Calculated properties

| Crystal | Symmetry | Case | measured | Functional | Remark | Result |
|---|---|---|---|---|---|---|
| chromium monosilicide | P2_13, cubic | under biaxial strain of +1.5% in the (111) plane | - | PET-OMAD-S (machine-learned potential) | - | energy relative to the unstrained cell 6.326 meV/atom; mean in-plane stress, positive in tension 5.643 GPa |
| K3Ba2PaO6 | C2/m | - | - | r2SCAN shifted to the HSE06 gap | - | refractive index at 589 nm (perpendicular to the ab plane) 1.78; refractive index at 589 nm (along a) 1.84; refractive index at 589 nm (along b) 1.85 |
| AgCuNi4Pb2 | P2_1/m, monoclinic | SL with (m, n) = (2, 2) | - | DFT (r2SCAN) | - | density 11.71 g/cm³; mean distance to the nearest neighbour 2.572 Å; lattice constant a 4.392 Å; lattice constant b 5.982 Å; lattice constant c 8.878 Å; β of the conventional cell 94.12 ° |
| PdV (001) | P4/nmm, tetragonal | t_film = 11.9 Å | - | HISS | - | work function 5.2 eV |
| MgAg/diamond(111) Schottky contact | - | - | - | DFT (r2SCAN) | - | interface energy 3.22 J/m² |
| Al(100) on BaNb2O6(021) | - | - | - | r2SCAN+rVV10 | this method failed a lab check: work of separation | work of separation 0.69 J/m² |
| FeNb4Si | I422, tetragonal | - | - | DFT (r2SCAN) | - | plasma frequency 2.05 eV; rms Fermi velocity 1.77 ×10⁵ m/s; resistivity times mean free path 23.1 ×10⁻¹⁶ Ω m²; lowest plasma frequency 2.04 eV; highest plasma frequency 2.05 eV; resistivity times mean free path along best axis 22.6 ×10⁻¹⁶ Ω m² |
| Hg3CdTe4 | P-43m | (210) surface, ending in half a plane of Te over half a plane of Hg and 2 Te and, on the other side, ending in half a plane of Hg over half a plane of Te and HgCd | - | r2SCAN+rVV10 | - | mean surface energy 0.36 J/m²; mean tensile surface stress averaged over directions 0.4 N/m |
| BiCu2LaO2Se2 | P4mm, tetragonal | oxygen-site nitrogen (N(O)) | - | r2SCAN with HSE06 band edges | - | transition level above valence band (0/-1) 0.01 eV; transition level below conduction band (0/-1) 1.00 eV |
| F6RhZn | R-3, rhombohedral | - | - | PBEsol+U | - | strongest infrared line 563 cm-1; strongest infrared line's intensity 1177 km/mol; total infrared intensity 2402 km/mol; highest polar longitudinal frequency 647 cm-1 |
| LaInS3 | Pnma | - | - | r2SCAN+SOC | The undoped crystal's own electrons and holes change the coefficient by 10 μV/K or more up to 10¹⁸ per cm³ at 900 K, and the second set's often at heavier doping and lower temperature too. Those values hang on the gap, and on giving electrons and holes the same relaxation time. r2SCAN usually makes a gap too narrow. HSE06 gives these bands a gap of 1.79 eV | undoped Seebeck coefficient (900 K) -282 μV/K |
| AgGaHgS3 (31-1) | Cm, monoclinic | - | - | DFT (r2SCAN) | - | surface energy 0.3 J/m² |
| Au3Sr3Zn8 | C2/m, monoclinic | - | - | DFT (r2SCAN) | - | colour CIELAB (L*) 85; colour CIELAB (a*) 2; colour CIELAB (b*) 3; colour CIELAB (C*) 4 |
| F5FrKMn | Pmmm, orthorhombic | +3.6% shear, axes [001] and [100] | - | hybrid DFT (HSE06) | - | calculated band gap 4.2 eV |
| HfV2Pd8 | C2/m | - | - | DFT (r2SCAN) | - | net magnetic moment 0.0 μB per atom |
| C6H12Li2O12S2 | P-1, triclinic | holes | - | HSE06+SOC | The holes are so heavy that they may hop rather than move in bands, which the calculation assumes | Seebeck coefficient at 600 K (doping 1e+18 per cm³) 760 μV/K; Seebeck coefficient at 600 K (doping 1e+19 per cm³) 561 μV/K; Seebeck coefficient at 600 K (doping 1e+20 per cm³) 362 μV/K; Seebeck coefficient at 600 K (doping 1e+21 per cm³) 151 μV/K |
| N2PtY2 | I4/mmm, tetragonal | - | - | AM05 | doubtful: it includes the strain energy of another functional's geometry | formation energy -1.4 eV per atom |
| mazorite (barium phosphate) | - | oxygen-site sulfur (S(O)), 6c (0, 0, 0.33) | - | r2SCAN with HSE06 band edges | - | zero phonon line (electron capture at charge +2) 5.44 eV; relaxation energy (electron capture at charge +2) 3.00 eV; mean phonon energy (electron capture at charge +2) 62 meV; classical barrier to nonradiative capture (electron capture at charge +2) 0.50 eV; emission peak if radiative (electron capture at charge +2) 2.44 eV; emission width at 300 K (electron capture at charge +2) 1.11 eV |
| GaNSnSr2 | P2_1/m, monoclinic | - | - | r2SCAN+rVV10 | - | field gradient Vzz (Ga) 16.5 ×10²¹ V/m²; field gradient's asymmetry (Ga) 0.56; quadrupole coupling size (Ga) 68.4 MHz; highest NQR line (Ga) 36.0 MHz; field gradient Vzz (Sn) 6.45 ×10²¹ V/m²; field gradient's asymmetry (Sn) 0.18 |
| Ta4Mo3 | I4/mmm | - | - | DFT (r2SCAN) | - | plasma frequency 6.93 eV; rms Fermi velocity 5.95 ×10⁵ m/s; resistivity times mean free path 6.98 ×10⁻¹⁶ Ω m²; lowest plasma frequency 5.98 eV; highest plasma frequency 7.36 eV; resistivity times mean free path along best axis 6.11 ×10⁻¹⁶ Ω m² |
| AgO7SbSe2 | Cmcm, orthorhombic | - | - | r2SCAN+rVV10 shifted to the HSE06 gap | - | refractive index at long wavelengths 1.99; electronic permittivity 3.97; refractive index at 589 nm 2.04; birefringence at long wavelengths 0.154; birefringence at 589 nm 0.168; Abbe number 28 |
| VFeNiGa | F-43m | - | - | DFT (r2SCAN) | - | nearest neighbours (Fe–Ga) 2.50 Å; nearest neighbours (V–Fe) 2.50 Å; nearest neighbours (V–Ni) 2.50 Å |
| AuPt6Zn | P4/mmm, tetragonal | - | - | DFT (r2SCAN) | - | elastic constant (C11) 287 GPa; elastic constant (C12) 219 GPa; elastic constant (C13) 205 GPa; elastic constant (C33) 298 GPa; elastic constant (C44) 62.5 GPa; elastic constant (C66) 89.2 GPa |
| cadmium tin phosphide chalcopyrite | - | tin-site tellurium (Te(Sn)), on 1 of 8 sublattice sites | undoped CdSnP2 (I-42d): band gap 1.17 eV | r2SCAN+rVV10 | - | calculated widest gap near the Fermi level 0.264 eV; calculated gap between filled and empty levels 0.264 eV |
| CrNi2Si3 | Pmc2_1, orthorhombic | - | - | DFT (r2SCAN) | - | interband ε2 (3 eV) 16; interband ε2 (5 eV) 14 |
| ceria (CeO2) | Fm-3m | interstitial Li | - | the study of a defect in HSE06 (with r2SCAN's lattice and size correction) | - | defect's donor level by HSE06, below the conduction-band bottom 0.41 eV; defect's deepest level by HSE06, from the nearer band edge 0.41 eV |
| Y6SnAs3S2 | C2/m | - | - | DFT (r2SCAN) | - | reflectance (450 nm) 33 %; reflectance (550 nm) 29 %; reflectance (633 nm) 29 %; reflectance (650 nm) 29 % |
| MnNa2O8P2Sr | P-3m1, trigonal | - | - | SevenNet-l3i5 (machine-learned potential) | - | volume 13 Å³ per atom |
| Al3Ti5Zn | P6_3/mcm, hexagonal | - | - | DFT (r2SCAN) | - | mean Bader charge (Ti) 0.83 e; mean Bader charge (Zn) -0.67 e; mean Bader charge (Al) -1.16 e |
| amorphous Ta74Si18Ge8 oxide | - | - | - | r2SCAN+rVV10 | a learned potential made the glass; this method failed its lab check; its conductivities tend to be low | Allen-Feldman thermal conductivity at 300 K 0.616 W/(m K); thermal diffusivity at 300 K 0.302 mm²/s |
| F6K2Sb | P4_2/mnm, tetragonal | - | - | DFT (r2SCAN) | - | nearest neighbours (Sb–F) 2.04 Å; nearest neighbours (K–F) 2.59 Å |
| Sr3Co2O6 | C2 | - | - | hybrid DFT (HSE06) | - | sizes of the largest moments within atomic spheres (Co) 2.63 μB; sizes of the largest moments within atomic spheres (O) 0.20 μB |